* amorphous ZrO2-HfO2-TiO2-La2O3 (29.5 mol% HfO2, 20.8 mol% TiO2 and 9.3 mol% La2O3, balance ZrO2): r²SCAN+rVV10 (remark: a learned potential made the glass) minimum thermal conductivity at 300 K (Cahill-Pohl model) 0.96 W/mK, Cahill–Pohl κ_min(T → ∞) 1.1 W/mK, vL 5.31 km s⁻¹, transverse sound velocity 2.71 km s⁻¹
* monoclinic MnH2P3O10·2H2O (P2/c, #13): r²SCAN+U+rVV10 average Bader volume of Mn 7.5 Å³, average Bader volume of H 1.7 Å³, average Bader volume of P 2.8 Å³, average Bader volume of O 16.8 Å³
* La2Cu2In (Cmmm): DFT-r2SCAN ωp 3.85 eV, Fermi velocity vF (rms) 4.30 ×10⁵ m/s, ρλ 15.1 ×10⁻¹⁶ Ω m², ħω_p,min 3.00 eV, largest principal plasma frequency 4.32 eV, ρλ product along the best axis 12.7 ×10⁻¹⁶ Ω m²
* cubic Hf6Co7Ga16 (Fm-3m, #225): DFT-r2SCAN mass density 10.2 g/cm³
* hexagonal TaCr2B6 (P6/mmm, #191): r²SCAN+SOC magnetic anisotropy energy density 1.54 MJ/m³, MAE 0.36 meV per magnetic atom
* cubic MgZn3S4 (P-43m, #215): GW (G₀W₀@r²SCAN) calculated electronic band gap 3.90 eV; vs measured: Zn0.75Mg0.25S (alloy, P63mc): band gap = 3.95 eV (film, 300 K, optical transmission)
* monoclinic Y2ZnMnO6 (P2_1/c, #14): r²SCAN+U and HSE06 strongest IR peak position 436 cm-1, IR intensity of the most intense mode 1132 km/mol, combined IR intensity of all vibrational modes 9095 km/mol, highest polar LO phonon frequency 693 cm-1
* monoclinic Bi2O2(SO4) (C2/c, #15), Bi_i center, Δμ at the growth limit of lowest defect ΔHf: r²SCAN with HSE06 band edges formation energy for EF in the middle of the band gap 4.77 eV